Simulation summary

crystal	symmetry	theory	bulk modulus [GPa]	expt.
Co<sub>8</sub>Pt	I4/mmm, #139	DFT (r2SCAN)	202	-
Ni<sub>2</sub>Co<sub>3</sub>	R-3m, #166	DFT (PBEsol)	237	-
YZrN<sub>2</sub>	R-3m, #166	DFT (r2SCAN)	216	-
triclinic NaSc₃(H₂PO₃)₆(HPO₃)₂	P1̄, no. 2	r²SCAN+rVV10	37	-
Nb<sub>5</sub>Mo<sub>4</sub>Rh	P4/mmm, #123	DFT (r2SCAN)	226	-
Sr<sub>2</sub>FeAlO<sub>6</sub>	P4/mmm, #123	r²SCAN+U	162	-
PrCoIn<sub>5</sub>	P4/mmm, #123	DFT (r2SCAN)	68	-
Ca2Pd4AgSb3	P-4m2	DFT (r2SCAN)	89	-
AlTi4N3	P63/mmc	r²SCAN0	233	bulk modulus 216 GPa (powder, synchrotron X-ray diffraction in a diamond anvil cell to 55 GPa)
Na<sub>3</sub>HF<sub>2</sub>	P-3m1, #164	PET-MAD-S 1.6 (machine-learned potential)	38	-
LaPt<sub>3</sub>Ge	P4mm, #99	DFT (r2SCAN)	142	-
rhombohedral HoOF	-	DFT (r2SCAN)	157	-
ordered AuAlSe<sub>0.5</sub>S<sub>1.5</sub>	P1, #1	DFT (PBEsol)	78	-
cubic AuMg₃N	Pm3̄m, no. 221	DFT (r2SCAN)	93	-
MnFe5Ni2	P42/mmc	MEAM (force field)	166	-
Ta<sub>2</sub>FeB<sub>2</sub>	P4/mbm, #127	DFT (r2SCAN)	272	-
LaCoGa<sub>5</sub>	P4/mmm, #123	DFT (r2SCAN)	85	-
Cd<sub>2</sub>UO<sub>5</sub>	C2/c, #15	DFT (r2SCAN)	113	-
SrTeO<sub>3</sub>·H<sub>2</sub>O	P2<sub>1</sub>/c, #14	r²SCAN+rVV10	43	-
BaAuGa<sub>3</sub>	I4mm, #107	DFT (PBEsol)	65	-
ordered Hf<sub>0.2</sub>Ti<sub>0.8</sub>N	I4/mmm, #139	DFT (PBEsol)	289	-
Cu3Au-type Ni<sub>3</sub>Sn	-	DFT (r2SCAN)	187	-
ScMgPd<sub>2</sub>	Fm-3m, #225	DFT (r2SCAN)	112	-
BaSrCuAsO	P-1	DFT (PBEsol)	58	-